DFT results

Crystal; Symmetry; Case; Functional; Average volume per atom [Å³/atom]; experimental value
Cu4CrBr6Cl; F-43m, no. 216; -; r2SCAN+U; 27; -
LiCu2Si; Fm-3m, no. 225; -; PBEsol; 11; volume = 12.04 Å³/atom (diffraction)
CaO·H2O; Pnma, no. 62; -; PBE; 9; CaH2O2 (P-3m1): volume = 10.84 Å³/atom (83 K, diffraction)
Na2Pb2O3; R3c, no. 161; -; r2SCAN; 19; -
KLiPo; P4/nmm, no. 129; -; r2SCAN+rVV10; 32; -
ZrNi2Ge2; I4/mmm, no. 139; -; r2SCAN; 15; -
ScSBr; P3m1, no. 156; -; r2SCAN+rVV10; 25; -
κ-sodium disilicate; -; -; r2SCAN; 13; volume = 13.07 Å³/atom (diffraction)
carobbiite (potassium fluoride); -; -; PBEsol; 19; volume = 19.11 Å³/atom (diffraction)
zincblende gallium arsenide; -; at 0.5 GPa; PBE; 24; GaAs (F-43m) at ambient pressure: volume = 22.59 Å³/atom (diffraction)
K2Ca8Pb3Bi2; I4/mmm; -; PBE; 39; -
stannite Cu2CdGeTe4; -; -; r2SCAN; 29; -
KB2H7; C2, no. 5; no spin; PBE; 12; -
LuY5Pt4; P4/mbm, no. 127; -; r2SCAN; 24; -
FeRuSi; Pnma, no. 62; -; PBEsol; 12; -
NaCl-type calcium selenide; -; -; LDA; 24; -
A15 Ta3Au; Pm-3n; -; r2SCAN; 18; volume = 17.78 Å³/atom (diffraction)
CeIrCuGe2; P4/nmm, no. 129; -; PBE; 18; -
Pd3O4; Pm-3n, no. 223; -; r2SCAN; 12; -
ordered Sr0.25Ca0.75S; Pm-3m, no. 221; -; PBEsol; 23; -
AgScOSe; Pmm2, no. 25; at 2 GPa; PBE+D3(BJ); 24; -
YB6 (yttrium hexaboride); Pm-3m, no. 221; -; r2SCAN; 10; -
BN (boron nitride); F-43m, no. 216; at 4 GPa; RPBE; 6; BN (F-43m) at ambient pressure: volume = 5.91 Å³/atom (diffraction)
Cs2Pd; Pnma, no. 62; no spin; r2SCAN+rVV10; 41; -
CaRh; Pm-3m, no. 221; -; r2SCAN; 19; -
Ta; Im-3m; +1% biaxial strain in the (001) plane; PET-MAD-S 1.6 (machine-learned potential); 18; unstrained Ta (Im-3m): volume = 18.01 Å³/atom (diffraction)
Na3O(NO2); Cmm2, no. 35; -; r2SCAN; 13; -
Mg2Si (magnesium silicide); Fm-3m, no. 225; -; PBE; 21; volume = 21.34 Å³/atom (diffraction)
RbLuS2; R-3m; -; PBE; 27; volume = 26.25 Å³/atom (293 K, diffraction)
W2Si3; I4/mmm, no. 139; -; LDA; 13; -
BaLa2ZnS5; I4/mcm, no. 140; -; r2SCAN+rVV10; 24; volume = 24.20 Å³/atom (diffraction)
frankdicksonite (barium fluoride); -; at 12 GPa; PBEsol; 17; BaF2 (Fm-3m) at ambient pressure: volume = 19.86 Å³/atom (diffraction)